Calculated properties

crystal & space group & case & experimental value & functional & result \\
\hline
Hf3Cu & P4/mmm & - & - & LAK & electronic density of states near the Fermi level (within about 0.2 eV) 0.861 states/eV per atom; mean Fermi velocity ⟨vF⟩ 2.214 10⁵ m/s \\
Ta3MoZn8 & P3m1 & - & - & r2SCAN & spectral reflectance R(λ) at 450 nm 50 %; spectral reflectance R(λ) at 550 nm 51 %; spectral reflectance R(λ) at 633 nm 57 %; spectral reflectance R(λ) at 650 nm 58 % \\
EuGe2-type CaSi2 & - & - & CaSi2 (R-3m): formation enthalpy = -113 kJ/mol, or -0.392 eV per atom (at 298 K, from vapour pressures by Knudsen effusion) & r2SCAN & formation energy from the elements -0.41 eV per atom \\
Li7TaO6 & R3 & CB electrons & - & HSE06+SOC & Seebeck coefficient at 300 K and a carrier concentration of 1e+18 cm⁻³ -800 μV K⁻¹; Seebeck coefficient at 300 K and a carrier concentration of 1e+19 cm⁻³ -602 μV K⁻¹; Seebeck coefficient at 300 K and a carrier concentration of 1e+20 cm⁻³ -403 μV K⁻¹; Seebeck coefficient at 300 K and a carrier concentration of 1e+21 cm⁻³ -204 μV K⁻¹ \\
CsGd2Ag3Se5 & Cmcm & - & - & r²SCAN+rVV10 & n(Cs 5p) per atom summed over filled states 6.0; cesium 5p band centre (filled states only, valence band top at zero) -8.25 eV; n(Ag 4d) per atom summed over filled states 9.8; silver 4d band centre (filled states only, valence band top at zero) -3.77 eV; n(Gd 5d) per atom summed over filled states 1.9; n(Gd 4f) per atom summed over filled states 7.1 \\
RhAs & Pnma & - & band gap = 0 eV (B31, a metal, no gap) & r2SCAN & theoretical bandgap energy 0.00 eV \\
spinel ZnIn2O4 & - & CB electrons & - & r²SCAN+SOC & highest power factor normalised by the relaxation time at 300 K 1.9 ×10¹⁰ W/(m K² s); highest power factor normalised by the relaxation time at 600 K 5.3 ×10¹⁰ W/(m K² s); highest power factor normalised by the relaxation time at 900 K 9.5 ×10¹⁰ W/(m K² s) \\
Li3EuBi2S6 & C2/m & - & - & PBEsol & lowest zone-center optical phonon frequency (negative if imaginary) 57.70 cm^-1 \\